Calculated properties

Within DFT-r2SCAN, ThRu2Ge2 (space group I4/mmm) is found to have a density of 10.56 g/cm3, a formation energy ΔEcp relative to the most competing phases of -66 meV/atom, a cohesion energy of 6.00 eV per atom and a DOS at the Fermi level of 0.45 per eV per atom. a-Hf17.7Zr11.3Ti4.3O66.7 was studied in r²SCAN+rVV10 (remark: a learned potential made the glass), where its density equals 7.39 g/cm3. Within DFT-r2SCAN, nickel-tungsten-phosphorus amorphous alloy (70 at.% Ni, 21 at.% W and 9 at.% P) (remark: a learned potential made the glass) is found to have a density of 11.655 g/cm3, an average coordination number of 12.087, a mean bond distance of 2.536 Å and a ΔEf of -0.019 eV per atom. amorphous Ge20P10Se70 was studied in r²SCAN+rVV10 (remark: a learned potential made the glass), where its density equals 4.01 g/cm3. Bi2SrB4O10 (space group P-1) was studied in DFT-r2SCAN, where its density equals 5.61 g/cm3, its formation energy ΔEcp relative to the most competing phases equals -9 meV/atom and its cohesion energy equals 5.89 eV per atom. Ni4Nb5P4 (space group I4/m) was studied in DFT-r2SCAN, where its density equals 7.90 g/cm3, its formation energy ΔEcp relative to the most competing phases equals -49 meV/atom, its cohesion energy equals 5.87 eV per atom and its DOS at the Fermi level equals 0.41 per eV per atom. C12H8Br2N4Ni (space group Fdd2) was studied in r²SCAN+rVV10, where its density equals 2.16 g/cm3. Ga3AlGeO8 (space group Cm) was studied in DFT-r2SCAN, where its density equals 5.288 g/cm3, its mean nearest-neighbour (NN) spacing equals 1.845 Å, its cell parameter a equals 12.06 Å, its length of lattice vector b equals 2.973 Å, its length of lattice vector c equals 9.344 Å and its β angle of the conventional unit cell equals 125.1 degrees. VAlCa2O5 (space group Ima2) was studied in DFT-r2SCAN, where its density equals 3.69 g/cm3, its formation energy ΔEcp relative to the most competing phases equals -12 meV/atom and its cohesion energy equals 6.10 eV per atom. Within r²SCAN+U, VLi2F5 (space group C2/c) is found to have a density of 3.18 g/cm3 and a formation energy ΔEcp relative to the most competing phases of 2 meV/atom. Bi6IrO12 (space group R-3) was studied in DFT-r2SCAN, where its density equals 9.44 g/cm3, its formation energy ΔEcp relative to the most competing phases equals 17 meV/atom and its cohesion energy equals 4.07 eV per atom. amorphous In14Sb10Te76 was studied in r²SCAN+rVV10 (remark: a learned potential made the glass), where its density equals 5.80 g/cm3. Within r²SCAN+rVV10, Fe8BaK7Se8S8 (space group P-4m2) is found to have a density of 3.83 g/cm3, a formation energy ΔEcp relative to the most competing phases of 77 meV/atom, a cohesion energy of 3.91 eV per atom and a DOS at the Fermi level of 0.21 per eV per atom. Bi3Hf11Cs (space group C2/m) was studied in r²SCAN+rVV10, where its density equals 11.53 g/cm3, its formation energy ΔEcp relative to the most competing phases equals 5 meV/atom, its cohesion energy equals 5.64 eV per atom and its DOS at the Fermi level equals 0.52 per eV per atom. WC-type ZrSe (space group P-6m2) was studied in DFT-r2SCAN, where its density equals 7.03 g/cm3, its formation energy ΔEcp relative to the most competing phases equals -143 meV/atom and its DOS at the Fermi level equals 0.08 per eV per atom. GaSc6LaN8 (space group C2/m) was studied in DFT-r2SCAN, where its density equals 5.003 g/cm3, its mean nearest-neighbour (NN) spacing equals 2.161 Å, its cell parameter a equals 10.35 Å, its length of lattice vector b equals 4.671 Å, its length of lattice vector c equals 8.998 Å and its β angle of the conventional unit cell equals 115.7 degrees. a-Sn18.6In11Zn8.3O62 was studied in r²SCAN+rVV10 (remark: a learned potential made the glass), where its density equals 6.412 g/cm3, its modulus of elasticity in tension equals 108.464 GPa, its average number of nearest neighbors per cation equals 5.457, its mean bond distance equals 2.079 Å and its ΔEf equals -1.723 eV per atom. In experiments on Zn2CaAs2 (P-3m1), the density is 5.06 g/cm³ (CaAl2Si2 type, X-ray density, X-ray diffraction) and a = 4.162, c = 7.01 Å (diffraction). Zn2CaAs2 (space group P-3m1) was studied in DFT-r2SCAN, where its density equals 5.094 g/cm3, its mean nearest-neighbour (NN) spacing equals 2.615 Å, its cell parameter a equals 4.152 Å, its length of lattice vector c equals 7.001 Å and its mean As-site bond distance (CN = 7) equals 2.739 Å. Within r²SCAN+rVV10, a-Al18.6Ti17.9O63.6 (remark: a learned potential made the glass) is found to have a density of 3.58 g/cm3. Experiment gives NbPS (Immm) a density of 5.29 g/cm³ (powder). Within DFT-r2SCAN, NbPS (space group Immm) is found to have a density of 5.28 g/cm3, a formation energy ΔEcp relative to the most competing phases of 42 meV/atom, a cohesion energy of 5.22 eV per atom and a DOS at the Fermi level of 0.46 per eV per atom. Within DFT-PBEsol, Ba2Sc2S5 (space group Ima2) is found to have a density of 3.647 g/cm3, a mean nearest-neighbour (NN) spacing of 2.587 Å, a cell parameter a of 19.36 Å, a length of lattice vector b of 7.202 Å, a length of lattice vector c of 6.855 Å and an average first-shell bond length around the Sc site of 2.504 Å. BiInS3 (space group R-3) was studied in DFT-r2SCAN, where its density equals 5.602 g/cm3, its mean nearest-neighbour (NN) spacing equals 2.627 Å, its cell parameter a equals 6.810 Å, its length of lattice vector c equals 18.59 Å and its mean separation ⟨d⟩ between sulfur and its 4 closest neighbors equals 2.736 Å. Os2Zr4C (space group Fd-3m) was studied in DFT-r2SCAN, where its density equals 10.40 g/cm3, its formation energy ΔEcp relative to the most competing phases equals 97 meV/atom, its cohesion energy equals 7.24 eV per atom and its DOS at the Fermi level equals 0.58 per eV per atom. MoRuPdO6 (space group Pc) was studied in DFT-r2SCAN, where its density equals 6.43 g/cm3, its formation energy ΔEcp relative to the most competing phases equals 67 meV/atom, its cohesion energy equals 5.06 eV per atom and its DOS at the Fermi level equals 0.19 per eV per atom.